{"formula": "α-B6O", "case": "-1% biaxial strain in the (0001) plane", "xc": "PET-OMAD-S (machine-learned potential)", "average volume per atom [Å³ per atom]": 7.2, "measured": "unstrained B6O (R-3m): volume 7.34 Å³/atom (diffraction)"}
{"formula": "titanium molybdenum nitride (TiMoN2)", "sg": "P-6m2", "xc": "PBEsol", "single-crystal elastic constant C13 [GPa]": 146.1, "single-crystal elastic constant C33 [GPa]": 766.4, "single-crystal elastic constant C44 [GPa]": 223.2, "orientationally averaged unscreened plasma frequency [eV]": 2.183, "Drude plasma frequency for light polarized in the basal plane [eV]": 2.481, "ρ_0λ averaged over transport directions [10⁻¹⁶ Ω m²]": 25.60}